First-principles data

Li₅Mg₃MoO₈F [P1] by r²SCAN => volume 8.9 Å³/atom
α-gallium, under an applied pressure of 5 GPa by r²SCAN => volume 17.9 Å³/atom; vs measured: Ga (Cmce) at ambient pressure: volume = 19.59 Å³/atom (diffraction)
SrGa [Cmcm] by r²SCAN => volume 31.3 Å³/atom
LiSc2Ir [Fm-3m] by r²SCAN => volume 17.3 Å³/atom